Calculated properties

Calculations on La5MgRe3O16 (space group P-1) with r2SCAN yield a maximum spin moment within an atomic sphere of 0.84 μ_B. Calculations on Ra2MnZn2As2O2 (space group I4/mmm) with r2SCAN yield a maximum spin moment within an atomic sphere of 4.03 μ_B. Calculations on NiBr2 (space group R-3m) with r²SCAN+U+rVV10 yield a maximum spin moment within an atomic sphere of 1.62 μ_B. In the lab, it shows an ordered moment of 2 μB (CdCl2 type, for Ni). With r2SCAN, we obtain for Bi5Os2O12 (space group C2/m) a maximum spin moment within an atomic sphere of 0.64 μ_B. With r2SCAN, we obtain for Ta4Nb2Fe7 (space group R-3m) a maximum spin moment within an atomic sphere of 2.71 μ_B. With r2SCAN, we obtain for Y3CrGa3Ge2 (space group P-62m) a maximum spin moment within an atomic sphere of 3.20 μ_B. With r²SCAN+rVV10, we obtain for K4U3ZrSe8 (space group R-3m) a maximum spin moment within an atomic sphere of 2.61 μ_B. With r2SCAN, we obtain for Ba2UO3N (space group Immm) a maximum spin moment within an atomic sphere of 0.93 μ_B. With r²SCAN+U, we obtain for Sr4Ti3MoO12 (space group C2/m) a maximum spin moment within an atomic sphere of 1.00 μ_B. Calculations on CeSb (space group P4/mmm) with r²SCAN+rVV10 yield a maximum spin moment within an atomic sphere of 1.21 μ_B. Measurements on CeSb (magnetically ordered phases, Fm-3m) find an ordered moment of 2 μB (for Ce, quoted from earlier experiments). With r²SCAN+U+rVV10, we obtain for Fe2CrBr8 (space group Cm) a maximum spin moment within an atomic sphere of 3.84 μ_B. Calculations on Ti2Fe2Co2InGa (space group P-4m2) with r2SCAN yield a maximum spin moment within an atomic sphere of 2.18 μ_B, an average spin splitting in the highest 1 eV of occupied states of 0.066 eV, a mean spin splitting ⟨ΔE_s⟩ of the empty bands (lowest 1 eV) of 0.050 eV, a largest transport spin polarization of 19 % and an altermagnetic stabilisation energy, min E_other − min E_AM of 2.2 meV per magnetic atom. With r2SCAN, we obtain for SrMnSbF (space group P4/nmm) a maximum spin moment within an atomic sphere of 4.12 μ_B. Calculations on FeCrO2F2 (space group Pmm2) with r²SCAN+U+rVV10 yield a maximum spin moment within an atomic sphere of 3.98 μ_B. Calculations on AcRhTcO6 (space group P312) with r2SCAN yield a maximum spin moment within an atomic sphere of 0.73 μ_B.